Within PBEsol+DMFT, AlCo2Cu4 [P1] is found to have a Sommerfeld parameter γ of 37.177 mJ/(mol K²).
Within PBEsol+DMFT, the (110) surface plane of Ti3GaO [#63] (5.9 Å thick layer) is found to have a Sommerfeld parameter γ of 17.840 mJ/(mol K²).
Within r2SCAN, Sr2Pd4SnSi3 [P-4m2] is found to have a ΔE_hull of 45 meV/atom, a cohesive energy (E_coh) of 4.44 eV atom⁻¹, a DOS at the Fermi level of 0.44 per eV per atom, a Sommerfeld constant without mass enhancement of 10.3 mJ/(mol K²), a mass per unit volume of 6.81 g cm⁻³ and a formation energy per atom including spin-orbit coupling of -0.715 eV atom⁻¹.
Within PBEsol+DMFT, ZrCr6Ge6 [#191] (uniaxially strained by -2.25% along [0001]) is found to have a Sommerfeld parameter γ of 36.22 mJ/(mol K²).
Zr2TiVS8 [#164] was studied in PBEsol+DMFT, where its Sommerfeld parameter γ equals 40.97 mJ/(mol K²).
CrB-type YGe was studied in r2SCAN, quasi-harmonic to first order, at constant pressure, with the electrons' part, if any, where its constant-pressure heat capacity C_p at room temperature computed with the r2SCAN functional equals 49.2 J/(mol K).
NbAl3 [#123] was studied in PBEsol, where its wavenumber of the lowest-lying optical phonon at the Brillouin zone centre (negative if imaginary) equals 89.34 cm-1, its mean linear expansion coefficient α at room temperature equals 12.31 ppm/°C, its in-plane (⊥ c) coefficient of linear thermal expansion at room temperature equals 12.39 ppm/°C, its linear expansion coefficient α_∥c at room temperature equals 12.16 ppm/°C, its thermodynamic Grüneisen parameter γ_th at room temperature equals 1.745 and its molar heat capacity at constant pressure and 300 K equals 93.40 J/(mol K).
Within PBEsol+DMFT, the (010) surface of ScRhGe [Pnma] (8.2 Å film) is found to have a Sommerfeld parameter γ of 3.981 mJ/(mol K²).
CrCoNi3 [#11] was studied in r2SCAN, where its ΔE_hull equals 86 meV/atom, its cohesive energy (E_coh) equals 4.36 eV atom⁻¹, its DOS at the Fermi level equals 0.95 per eV per atom, its Sommerfeld constant without mass enhancement equals 11.20 mJ/(mol K²) and its mass per unit volume equals 8.66 g cm⁻³.
Mg2TaPt9 [#123] was studied in r2SCAN, where its ΔE_hull equals 6 meV/atom, its cohesive energy (E_coh) equals 5.92 eV atom⁻¹, its DOS at the Fermi level equals 0.73 per eV per atom, its Sommerfeld constant without mass enhancement equals 20.6 mJ/(mol K²), its mass per unit volume equals 17.96 g cm⁻³ and its formation energy per atom including spin-orbit coupling equals -0.689 eV atom⁻¹.
C4H14Cl4HgN2 [#14] was studied in r2SCAN+rVV10, where its S_vib(50 K) equals 60 J/(mol K), its S_vib(100 K) equals 150 J/(mol K), its S_vib(200 K) equals 282 J/(mol K), its S_vib(298 K) equals 378 J/(mol K), its S_vib(600 K) equals 598 J/(mol K) and its S_vib(1000 K) equals 815 J/(mol K).
amorphous C63B20N17 (2.877 g/cc) was studied in r2SCAN+rVV10 (remark: a learned potential made the glass), where its S_vib(300 K) equals 0.619 k_B per atom and its zero point energy E_ZP equals 158 meV/atom.
Within a learned potential, harmonic, at constant volume, without any electrons' part, on a structure that the potential relaxed and DFT didn't, AgIn2AlO5 [P-6m2] is found to have a harmonic vibrational heat capacity at T = 298 K using a machine-learning force field (MLFF) of 169.2 J/(mol K).
TaTiW [#74] (at the lattice parameters of ZrTiW) was studied in PBEsol+DMFT, where its Sommerfeld parameter γ equals 8.562 mJ/(mol K²).
Ag2PoSe3 [#15] was studied in r2SCAN+rVV10, where its ΔE_hull equals 0.0 meV/atom, its cohesive energy (E_coh) equals 2.93 eV atom⁻¹, its DOS at the Fermi level equals 0.14 per eV per atom, its Sommerfeld constant without mass enhancement equals 1.98 mJ/(mol K²), its mass per unit volume equals 7.89 g cm⁻³ and its formation energy per atom including spin-orbit coupling equals -0.089 eV atom⁻¹.
Zr2CP [R-3m] was studied in r2SCAN, where its ΔE_hull equals 51 meV/atom, its cohesive energy (E_coh) equals 6.82 eV atom⁻¹, its DOS at the Fermi level equals 0.32 per eV per atom, its Sommerfeld constant without mass enhancement equals 3.04 mJ/(mol K²) and its mass per unit volume equals 5.96 g cm⁻³.
Within r2SCAN+U, YbCrF5 [#15] is found to have a ΔE_hull of 0.0 meV/atom, a DOS at the Fermi level of 0.82 per eV per atom, a Sommerfeld constant without mass enhancement of 13.44 mJ/(mol K²) and a mass per unit volume of 5.19 g cm⁻³.
Co2Al3 [#194] (under 6 GPa) was studied in PBEsol+DMFT, where its Sommerfeld parameter γ equals 14.180 mJ/(mol K²).
Cs2Ni3S4 [#194] was studied in r2SCAN+rVV10, where its S_vib(50 K) equals 43.2 J/(mol K), its S_vib(100 K) equals 108.0 J/(mol K), its S_vib(200 K) equals 214.2 J/(mol K), its S_vib(298 K) equals 291.6 J/(mol K), its S_vib(600 K) equals 440.1 J/(mol K) and its S_vib(1000 K) equals 553.5 J/(mol K).
Within r2SCAN, Mn2Pd5Au5 [#12] is found to have a ΔE_hull of 10 meV/atom, a cohesive energy (E_coh) of 3.97 eV atom⁻¹, a DOS at the Fermi level of 0.29 per eV per atom, a Sommerfeld constant without mass enhancement of 8.2 mJ/(mol K²), a mass per unit volume of 14.12 g cm⁻³ and a formation energy per atom including spin-orbit coupling of -0.305 eV atom⁻¹.
Within PBEsol+DMFT, RuGaO3 [#148] (at the lattice parameters of RuAlO3) is found to have a Sommerfeld parameter γ of 19.235 mJ/(mol K²).
Within r2SCAN, Na2Ti6O13 [#12] is found to have a S_vib(50 K) of 27 J/(mol K), a S_vib(100 K) of 101 J/(mol K), a S_vib(200 K) of 262 J/(mol K), a S_vib(298 K) of 405 J/(mol K), a S_vib(600 K) of 716 J/(mol K) and a S_vib(1000 K) of 970 J/(mol K). Experiment gives Na2Ti6O13 (C2/m) a standard entropy of 398.6 J/(mol K) (powder, 298.15 K, low-temperature calorimetry by Stuve).
Hf3NiRh2InAl2 [Amm2] was studied in r2SCAN, where its ΔE_hull equals 11 meV/atom, its cohesive energy (E_coh) equals 5.68 eV atom⁻¹, its DOS at the Fermi level equals 0.47 per eV per atom, its Sommerfeld constant without mass enhancement equals 9.99 mJ/(mol K²), its mass per unit volume equals 10.57 g cm⁻³ and its formation energy per atom including spin-orbit coupling equals -0.773 eV atom⁻¹.
Within PBEsol+DMFT, LiRuO3 [#167] is found to have a Sommerfeld parameter γ of 10.900 mJ/(mol K²).